First-principles data

With r²SCAN+U, we obtain for Cu2NiO4 in #43 a Weiss temperature θW of -31 K.
Calculations on Nb5WC3N3 in #156 ((10-10) biaxial strain, ε = -0.75%) with r2SCAN meta-GGA yield a V/N of 10.9 Å³ per atom.
With r²SCAN+rVV10, we obtain for CsZnUS3 in Cmcm an EFG Vzz (Cs) of 4.95 ×10²¹ V/m², a quadrupole asymmetry parameter for cesium of 0.67, an abs(CQ) for Cs of 0.411 MHz, a highest pure quadrupole resonance frequency of cesium of 0.084 MHz, an EFG Vzz (Zn) of -5.09 ×10²¹ V/m² and a quadrupole asymmetry parameter for zinc of 0.01.
With DFT (PBEsol), we obtain for MnNi3 in #59 a density of 8.904 g/cm^3, an average nearest-neighbor distance of 2.461 Å, a cell parameter a of 4.026 Å, a cell length b of 4.959 Å, a unit-cell edge length c of 4.315 Å and an average Ni-site bond length (12 nearest neighbors) of 2.478 Å.
With DFT (PBEsol), we obtain for CdAl4N4Te in #160 an average DOS within approximately ±0.2 eV of the Fermi level of 0.142 states/eV per atom.
With r2SCAN meta-GGA, we obtain for Ti2Ta3B6 in Cmmm an ε2 at 0.5 eV excluding the intraband (Drude) term of 50, an ε2 at 0.75 eV excluding the intraband (Drude) term of 43, an ε2 at 1 eV excluding the intraband (Drude) term of 36, an ε2 at 1.25 eV excluding the intraband (Drude) term of 30, an ε2 at 1.5 eV excluding the intraband (Drude) term of 29 and an ε2 at 2 eV excluding the intraband (Drude) term of 22.
With HSE06 hybrid DFT, we obtain for MoPd2 in #166 a ΔHf of -0.01 eV atom⁻¹.
Calculations on Na2Fe(AsO4)(CO3) in P21/m with r²SCAN+U yield a mean Bader charge on sodium atoms of 0.90 e, a mean Bader charge on iron atoms of 1.97 e, a mean Bader charge on carbon atoms of 2.37 e, a mean Bader charge on arsenic atoms of 2.85 e and a mean Bader charge on oxygen atoms of -1.28 e.
Calculations on the MgBeSi2P4 (102) surface in #82 with r2SCAN meta-GGA yield a specific surface energy of 0.98 J/m².
With r²SCAN+D4, we obtain for BaCaOS in #186 (remark: doubtful) a hole conductivity effective mass (directional harmonic mean) of 2.923 m₀.
Calculations on CsYGeCl6 in #149 with r²SCAN+rVV10 yield a Cl 3p electron count per atom (filled states) of 5.5 and a Cl 3p-band center vs. VBM (occupied states) of -2.23 eV.
With PBEsol, at 300 K with vibrations, on the crystal relaxed again in that, we obtain for zinc-blende cadmium(II) sulfide in #216 a V/N of 24.8 Å³ per atom. Experimentally, it has a volume of 24.81 Å³/atom (diffraction).
Calculations on Y3Au2In3 in #189 with r2SCAN meta-GGA yield a volume-normalized absorption cross section of a small nanosphere in water (400–700 nm) of 19 μm²/μm³ and a volume-normalized absorption cross section of a small nanosphere in water (700–1350 nm) of 3.8 μm²/μm³.
With r2SCAN meta-GGA, we obtain for an isolated Si solute atom in CaLaCo4B4 in #123 (remark: it replaces B) a ΔH_sol at saturation of 0.44 eV and a change in volume on solute incorporation of 4.0 Å³ per solute atom.
With DFT (PBEsol), we obtain for TaPdSi in #189 a lowest optical-branch frequency at the BZ center (negative for an imaginary mode) of 79.07 cm^-1.
With r2SCAN meta-GGA, we obtain for CsCOF3 (caesium trifluoromethoxide) in #14 a net magnetization of 0.00 Bohr magnetons per atom.
Calculations on the RuO2 (110) [P42/mnm]/Li3Sb (110) [Fm-3m] contact with r²SCAN+rVV10 with HSE06 band edges (remark: this method failed a lab check: a barrier's change between two metals on one substrate) yield an n-type SBH of 1.08 eV and a p-type SBH of -0.05 eV.
Calculations on MgIn2SnO6 in #146 with r2SCAN meta-GGA yield a mean on-site interatomic force constant (IFC) for Mg of 147 N/m, a mean on-site interatomic force constant (IFC) for In of 268 N/m, a mean on-site interatomic force constant (IFC) for Sn of 426 N/m and a mean on-site interatomic force constant (IFC) for O of 203 N/m.
With r²SCAN+rVV10 with HSE06 band edges, we obtain for S on Se's site in SbSe2 in C2/m (site 4i at 0.35 0 0.4, in the growth that favours it most) an E_f(q = 0, EF = E_VBM) of 0.01 eV.
Calculations on BaSI in C2/m with r²SCAN+rVV10 yield a mh* (∥ a) of 0.63 m₀ and a m*h,b of 1.4 m₀.
With HSE06 hybrid DFT, we obtain for oxygen at the phosphorus position complexed with sulfur at the phosphorus position in InP (indium(III) phosphide) (remark: the host may rearrange around O_P–S_P(0); shallow levels aren't counted) a minimum stable charge of 0 e.
Calculations on Zr3WN6 in #36 (600 K) with r2SCAN meta-GGA yield a wavenumber below which vibrational modes carry 50% of the heat current of 68 cm^-1 and a wavenumber below which vibrational modes carry 90% of the heat current of 227 cm^-1.
With r2SCAN meta-GGA, we obtain for ScAlN2 in #8 (constrained to the ScGaN2 lattice) a lowest optical-branch frequency at the BZ center (negative for an imaginary mode) of 160.8 cm^-1.
Calculations on AgHg2GaTe4 in #121 with r²SCAN+rVV10 yield a ΔHf of -0.23 eV atom⁻¹.